DFT results

## wurtzite gallium nitride, tin-on-gallium substitution paired with a zinc-on-gallium substitution
hybrid DFT (HSE06) results
pair binding energy (Sn_Ga⁺ + Zn_Ga⁻ → (Sn_Ga–Zn_Ga)⁰, > 0 is attractive): 0.49 eV

## CuAl (Pm3̄m)
rSCAN results
atomic volume: 13.0 Å3/atom
experiment: CuAl (C2/m): volume 14.03 Å³/atom (diffraction)